Simulation summary

crystal & symmetry & system & theory & result & expt. \\
\hline
Ba$_{8}$LaZn$_{3}$Ta$_{6}$O$_{27}$ & #162 & V$_\text{O}^{0}$ & r²SCAN & change in net spin moment caused by a single vacancy 1.95 Bohr magnetons & - \\
La3AuC & C2/m & - & r²SCAN & C 2p-band center vs. E$_{F}$ (occupied states) -1.76 eV & - \\
Sc$_{4}$RhAl$_{12}$ & #229 & - & r²SCAN & ε′(633 nm) 3.1; absorptive part ε$_{2}$ of the complex permittivity for 633 nm light 26 & - \\
BiScO$_{3}$ & #161 & Sn$_\text{Bi}$ & r2SCAN with HSE06 band edges & 0–0 transition energy for electron capture starting from charge state 0 2.25 eV; reorganization energy for electron capture by the q = 0 defect 1.18 eV; average phonon energy for electron capture in charge state 0 48 meV; lower-bound estimate of the Huang–Rhys parameter S for electron trapping in charge state 0 24.8; luminescence band maximum for radiative capture of an electron by the defect with charge 0 1.07 eV & - \\
RuAl$_{2}$ & #139 & - & r²SCAN & mean phonon frequency 275 1/cm; Debye temperature from the first moment of the phonon density of states 528 K; largest phonon band gap 0 1/cm; zero-point energy 51.2 meV per atom; constant-volume specific heat (Cv, 298 K) 0.413 J g⁻¹ K⁻¹ & RuAl2 (orthorhombic TiSi2 type, Fddd): Debye temperature 520 K (ceramic, from elastic constants, ultrasonic pulse echo) \\
Zn3Ga2Se6 & R3 & +2% uniaxial strain along [0001] & PBEsol & lowest Γ-point phonon frequency excluding acoustic modes (imaginary reported as negative) 52.93 1/cm & - \\
Zr$_{2}$FeCo & #123 & - & r²SCAN & electric field gradient (EFG) V$_{zz}$ at zirconium nuclei 1.01 ×10²¹ V/m²; asymmetry parameter of the electric field gradient at Zr 0.56; Zr NQCC (absolute value) 4.29 MHz; highest ν$_{NQR}$(Zr) 1.22 MHz; electric field gradient (EFG) V$_{zz}$ at iron nuclei -0.52 ×10²¹ V/m²; asymmetry parameter of the electric field gradient at Fe 0.00 & - \\
Sr$_{4}$Pd$_{3}$Ag & #25 & - & r²SCAN & volume-normalized absorption cross section of a small nanosphere in water (400–700 nm) 27 μm²/μm³; volume-normalized absorption cross section of a small nanosphere in water (700–1350 nm) 7.9 μm²/μm³ & - \\
rocksalt HfN & #225 & - & PBEsol + spin-orbit coupling & electron-phonon interaction constant λ$_{el}$-ph 0.72; percentage of the electron-phonon coupling constant λ from the three lowest branches 67 %; critical temperature for superconductivity 7.3 K; anisotropic T$_{c}$ 7.7 K; McMillan superconducting critical temperature 8.4 K; T$_{c}$^AD 8.8 K & superconducting temperature 8.8 K (B1 (NaCl)) \\
CaBiO$_{3}$ & #146 & temp. 300 K & r²SCAN & phonon frequency below which 50% of the heat is carried 47 1/cm; phonon frequency below which 90% of the heat is carried 104 1/cm & - \\
Hf$_{3}$Pd$_{3}$Al$_{2}$ & #193 & - & r²SCAN & ε$_{2}$ at 0.5 eV excluding the intraband (Drude) term 61; ε$_{2}$ at 0.75 eV excluding the intraband (Drude) term 40; ε$_{2}$ at 1 eV excluding the intraband (Drude) term 32; ε$_{2}$ at 1.25 eV excluding the intraband (Drude) term 30; ε$_{2}$ at 1.5 eV excluding the intraband (Drude) term 23; ε$_{2}$ at 2 eV excluding the intraband (Drude) term 23 & - \\
YRu2Al10 & Cmcm & - & r²SCAN & orbital-resolved DOS at E$_{F}$ for Y 4d (eV⁻¹ per Y atom) 0.46; orbital-resolved DOS at E$_{F}$ for Ru 4d (eV⁻¹ per Ru atom) 0.27; orbital-resolved DOS at E$_{F}$ for Al 3p (eV⁻¹ per Al atom) 0.17 & - \\